Computed values

(001) monoclinic Ag1 W6 surface (space group C2/m), film thickness 10.5 Å
functional: optB88-vdW
work function: 3.76 eV

(0001) trigonal Hf3 O1 surface (space group P-31m)
functional: GGA-PBEsol
work function: 3.89 eV

(110) tetragonal La3 O2 Sn1 surface (space group I4/mmm), a half layer of La termination above LaSnO<sub>2</sub>
functional: r²SCAN
work function: 2.04 eV

(110) orthorhombic Ag1 Au3 Zn2 surface (space group Cmmm), Ag termination above Au
functional: r²SCAN
work function: 4.26 eV

(011) orthorhombic C2 Hf3 N1 surface (space group Immm), Hf termination above C, Hf and C
functional: r²SCAN
work function: 3.39 eV

Ca4Ti4O11 (space group P1), (100) surface, ending in O over O and Ca2Ti2
functional: r²SCAN
work function: 2.84 eV

Sc2Ni3Be (space group P63/mmc), (10-11) surface, no spin
functional: r²SCAN
work function: 3.31 eV

(201) pyrite IrTe<sub>2</sub> surface
functional: r²SCAN+rVV10
work function: 4.75 eV
experiment: IrTe2 (P-3m1): work function 5.3 eV (single crystal, (001) face, 298 K, photoemission secondary-electron edge)

Y2CoZn (space group Fm-3m), (110) surface, 4.8 Å film
functional: LDA
work function: 3.08 eV

(111) Mn<sub>2</sub>AlB<sub>2</sub> MAB phase surface (space group Cmmm)
functional: GGA-PBEsol
work function: 4.96 eV

(111) cubic Ga2 O1 Ti6 surface (space group Fm-3m), a half layer of O termination above Ti<sub>3</sub>Ga
functional: r²SCAN
work function: 4.33 eV

(111) half-Heusler HfRuSb surface, Hf termination above Ru
functional: r²SCAN
work function: 3.21 eV

LiInF3, (001) film, about 13 Å thick (on the ordered crystal's own axes)
functional: HSE
work function: 5.41 eV

(100) L21 Fe<sub>2</sub>TiAl surface, TiAl termination above 2 Fe
functional: r²SCAN
work function: 3.50 eV

(101) tetragonal Ru1 Ta2 surface (space group I4/mmm), a half layer of Ru termination above Ta
functional: r²SCAN
work function: 4.05 eV

(001) monoclinic O8 Ta3 V1 surface (space group Cm), 2 O termination above TaVO
functional: r²SCAN
work function: 3.73 eV